With r2SCAN, we obtain for Pa2ZnAl3 [P63/mmc] an average volume per atom of 19.3 Å³ per atom.
With r2SCAN, we obtain for NiPPr [P6<sub>3</sub>/mmc, No. 194] an average volume per atom of 18.6 Å³ per atom.
With revTPSS, we obtain for BiIn<sub>4</sub>P<sub>2</sub>Sb [Pmm2, No. 25] an average volume per atom of 31.0 Å³ per atom.
Calculations on La2O2Te [I4/mmm] with PET-OMat-S (machine-learned potential) yield an average volume per atom of 22.6 Å³ per atom. In the lab, it shows a volume of 22.26 Å³/atom (diffraction).
Calculations on FeCoIn [P3m1] with LDA yield an average volume per atom of 13.0 Å³ per atom.
With r2SCAN+U, we obtain for H<sub>2</sub>MnO<sub>6</sub>Pu [Cm, No. 8] an average volume per atom of 11.3 Å³ per atom.
Calculations on Cs<sub>3</sub>Se<sub>4</sub>V [Pnma, No. 62] with r2SCAN yield an average volume per atom of 38.6 Å³ per atom.
Calculations on CoMn [Pmma, No. 51] (under biaxial strain of +1% in the (001) plane) with MEAM (force field) yield an average volume per atom of 11.5 Å³ per atom.